Computed values

KNbBr6 (I-4, #82); HSE06; calculated band gap: 2.4 eV
Sr3ThN3H (Pm-3m, #221), temperature: 300; PET-OMat, anharmonic (SCPH), at 300 K, on a structure that the potential relaxed and DFT didn't; volume at 300 K by SCPH in a learned potential: 18.63 Å³ per atom
MnSbO4 (P-1, #2); PBE; largest atomic moment: 3.09 μB; magnetisation: 0.00 T; lead of parallel spins over the best other order: -50 meV per magnetic atom
chromium(II,III) fluoride (Cr2F5) (C2/m, #12); r²SCAN+U; volume: 14 Å³ per atom [experiment: Cr2F5 (C2/c): volume = 12.87 Å³/atom (diffraction)]
HgZrV2O8 (I-4), temperature: 300; PBEsol; lattice thermal conductivity in its best direction at 300 K by the Boltzmann equation in PBEsol: 3.10 W/(m K); lattice thermal conductivity in its worst direction at 300 K by the Boltzmann equation in PBEsol: 2.16 W/(m K); ratio of the best direction's lattice thermal conductivity to the worst's at 300 K by the Boltzmann equation in PBEsol: 1.44; mean lattice thermal conductivity with one isotope of each element at 300 K by the Boltzmann equation in PBEsol: 2.79 W/(m K); mean width of the phonons, as a share of their frequency, in PBEsol at 300 K: 3.3 %; free path beyond which half of the heat is carried at 300 K by the Boltzmann equation in PBEsol: 10.3 nm
SnSi4C5 (I-4m2, #119), under biaxial strain of +3% in the (100) plane, other dimensions fixed; PBEsol (remark: doubtful); hole mass (harmonic mean over directions): 0.510 m_e
Tl2BeCl4 (Pnma, #62); r²SCAN+rVV10; density: 5.21 g/cm³; energy above competing phases: -13 meV/atom; cohesive energy: 3.46 eV/atom
CaCu5 (P6/mmm, #191), lattice parameters set to CaPd5 values; PBEsol; density of states within about 0.2 eV of the Fermi level: 0.424 states/eV per atom; Drude plasma energy (mean over directions): 6.350 eV; Drude plasma energy (in the basal plane): 5.462 eV; Drude plasma energy (along c): 7.830 eV; resistivity times mean free path, ρλ (mean over directions): 10.30 10⁻¹⁶ Ω m²; resistivity times mean free path, ρλ (in the basal plane): 13.11 10⁻¹⁶ Ω m²
MgIrPtSi2 (P4/nmm, #129); PBEsol; net moment: 0.0 μB per atom
Mn2ReO6 (P-31m, #162); r2SCAN; density: 7.31 g/cm³; cohesive energy: 5.33 eV/atom; states at Fermi level: 0.33 per eV per atom
LaCuAsH (P3m1, #156); PBE; density: 6.92 g/cm³; energy above competing phases: -87 meV/atom; cohesive energy: 4.12 eV/atom
epsilon-indium(III) sulfide; PBE (remark: doubtful: the gap is so narrow that the bands may be crossed or inverted); calculated band gap: 0.1 eV [experiment: In2S3 (I41/amd): band gap = 1.96 eV]
lead scandium niobate (Pb2ScNbO6) (R3m, #160); r²SCAN+rVV10; energy of formation: -2.6 eV per atom
ZnCoSe2 (I-42d, #122); r²SCAN+rVV10; largest atomic moment: 2.28 μB; magnetisation: 0.00 T; lead of parallel spins over the best other order: -118 meV per magnetic atom
indium nitride (InN), ε_[11-20] = +2.4%, uniaxial; PBEsol; mean transverse strain: -0.786 %
DyAl3 (Pm-3m, #221); r2SCAN; density: 5.34 g/cm³; energy above competing phases: 16 meV/atom; states at Fermi level: 0.27 per eV per atom [experiment: DyAl3 (phase not stated): density = 5.267 g/cm³ (X-ray density)]
lanthanum yttrium oxide (LaYO3) (P3m1, #156), external pressure of 3 GPa; WC (remark: doubtful); hole mass (harmonic mean over directions): 1.129 m_e
Rh2UO6 (P-31m, #162); HSE06; calculated least direct gap: 2.52 eV
Ta2Te (P4/nmm); r²SCAN+rVV10; exfoliation energy: 32.3 meV/Å²
KYTe2 (R-3m, #166), temperature: 300; self-consistent phonons (a learned potential corrected by r²SCAN+rVV10, on DFT's structure as the potential relaxed it when warm); lowest static frequency in the superlattice at 300 K by SCPH in a potential corrected to r2SCAN: 31 cm⁻¹; static frequency of the softest mode that doubles the cell at 300 K by SCPH in a potential corrected to r2SCAN: 31 cm⁻¹; static frequency of the lowest optical mode at Γ at 300 K by SCPH in a potential corrected to r2SCAN: 91 cm⁻¹; anharmonicity σ at 300 K by SCPH in a potential corrected to r2SCAN+rVV10: 0.22; volume at 300 K by SCPH in a potential corrected to r2SCAN: 35.50 Å³ per atom; vibrational free energy at 300 K by SCPH in a potential corrected to r2SCAN: -54.3 meV per atom
cesium bisulfate (CsHSO4) (P1, #1); PBEsol; net moment: 0.0 μB per atom
TeSe2O6 (P-3); r²SCAN+rVV10; net moment: 0.0 μB per atom
GeSi3 (P3m1, #156), +0.8% equibiaxial strain in (0001); r2SCAN; mean electron mass: 0.28 electron masses
NiAl6 (R-3m), (11-20) surface, 4.2 Å film; LDA (remark: doubtful); density of states within about 0.2 eV of the Fermi level: 0.618 states/eV per atom